Compound & Space group & Case & Method & Volume [Å³/atom] & measured \\
\hline
Ca$_2$NF (calcium nitride fluoride) & No. 141 & - & r2SCAN+rVV10 & 15.1 & - \\
CsNaPdAs$_2$ & No. 63 & - & HSEsol & 26.6 & - \\
cubic perovskite CsCaCl3 & Pm-3m & - & r2SCAN+rVV10 & 30.9 & - \\
TiWO$_5$ & No. 107 & at 4 GPa & vdW-DF-cx & 17.0 & - \\
TiNiSb & No. 216 & - & r2SCAN+rVV10 & 17.0 & volume = 16.87 Å³/atom (diffraction) \\
ThB$_2$C & No. 51 & - & DFT (PBEsol) & 12.1 & - \\
NOCl (Tilden's reagent) & No. 62 & - & r2SCAN+D4 & 20.2 & - \\
B2 MgLa & - & -2% uniaxial strain along [001] & PET-OMat-S (machine-learned potential) & 31.2 & unstrained MgLa (Pm-3m): volume = 31.29 Å³/atom (diffraction) \\